First-principles data

Crystal & Space group & System & Theory & Remark & Result & observed \\
\hline
Mg$_{3}$Ga$_{2}$O$_{6}$ (magnesium gallium oxide) & R3m & same cell size and shape as Mg$_{3}$In$_{2}$O$_{6}$ & DFT-PBEsol & - & effective mass of electrons 0.24 m₀ & - \\
Rh-In-Sn compound Rh$_{3}$InSn & R$\bar{3}$m & - & DFT (r2SCAN) & - & ΔH$_{f}$ -0.32 eV/atom & - \\
CrUSe$_{4}$ (chromium uranium selenide) & P2/m & - & r2SCAN+rVV10 & - & mean atoms-in-molecules (AIM) basin volume for Cr 11.1 Å³; mean atoms-in-molecules (AIM) basin volume for U 19.3 Å³; mean atoms-in-molecules (AIM) basin volume for Se 31.4 Å³ & - \\
La-Mg-Sn compound La$_{2}$Mg$_{6}$Sn$_{3}$ & P$\bar{6}$2m & - & DFT (r2SCAN) & - & imaginary part of the interband dielectric function at 0.5 eV 11; imaginary part of the interband dielectric function at 0.75 eV 22; imaginary part of the interband dielectric function at 1 eV 25; imaginary part of the interband dielectric function at 1.25 eV 30; imaginary part of the interband dielectric function at 1.5 eV 33; imaginary part of the interband dielectric function at 2 eV 27 & - \\
ReAlGe (rhenium aluminum germanide) & I4mm & - & DFT (r2SCAN) & - & calculated band-gap energy 0.25 eV & - \\
Sr-Cu-Ga compound Sr$_{2}$CuGa & R3m & - & r2SCAN+rVV10 & - & logarithmic volume derivative of the magnetic moment -3.55; bulk modulus 20.8 GPa & - \\
LuNi2SiH & Cmcm & - & DFT (r2SCAN) & - & L* (CIELAB colour) 72; a* coordinate in CIELAB color space 0.00; CIE 1976 b* coordinate 3; C* value in CIELAB color space 3 & - \\
Na$_{2}$CuAs (sodium copper arsenide) & Cmcm & - & DFT (r2SCAN) & - & Fröhlich coupling constant α for electrons 0.673; electron polaron binding energy 15 meV; conduction-band polaron mass 0.30 m₀; Frohlich coupling strength for holes 0.860; polaron binding energy E$_{p}$ (holes) 19 meV; hole effective mass including the polaron correction 0.72 m₀ & - \\
C$_{14}$H$_{13}$N$_{5}$OZn & P$\bar{1}$ & - & r2SCAN+rVV10 & - & density of states effective mass for electrons 3.4 m₀; effective conduction band density of states (300 K) 1.5e+20 cm⁻³; E$_{CB2}$ − E$_{CB1}$ 0.11 eV; m$_{h}$* 5.5 m₀; effective hole mass for density of states calculations 8.4 m₀; N$_{v}$ at 300 K 6.1e+20 cm⁻³ & - \\
C14H11DyN2O11 & P-1 & - & hybrid DFT (HSE06) & 4f levels left out & calculated E$_{g}$^dir 3.90 eV & - \\
La2PdGa2 & C2/m & - & DFT (r2SCAN) & - & shortest Ga–Ga distance 2.46 angstrom; minimum Pd–Ga interatomic distance 2.61 angstrom; minimum La–Ga interatomic distance 3.12 angstrom; minimum La–Pd interatomic distance 3.16 angstrom & - \\
C4H6Cl10Si4 & P-1 & - & r2SCAN+D3(BJ) & doubtful: the cell isn't fully relaxed & V/N 18.7 Å³ per atom & volume = 18.94 Å³/atom (293 K, diffraction) \\
KYS$_{2}$ (potassium yttrium sulfide) & P$\bar{3}$m1 & - & hybrid DFT (HSE06) & - & ΔH$_{f}$ -2.04 eV/atom & - \\
X2-Sc$_{2}$SiO$_{5}$ & C2/c & at a temperature of 300 K & DFT (r2SCAN) & - & median mean free path of heat-carrying phonons 22 nm; median group velocity v$_{g}$ of the heat carriers 4.1 km/s; median relaxation time τ of the heat carriers 5.0 ps & - \\
Na$_{3}$LiNp$_{3}$Se$_{8}$ (sodium lithium neptunium selenide) & R$\bar{3}$m & - & r2SCAN+rVV10 & - & abs(m$_{spin}$) on Np (SOC) 2.87 μB & - \\
cubic ReO$_{3}$ & - & pressurized to 12 GPa & PET-OMAD-S (machine-learned potential) & - & lowest ω$_{opt}$(Γ) (< 0 if imaginary) 350.2 cm-1 & - \\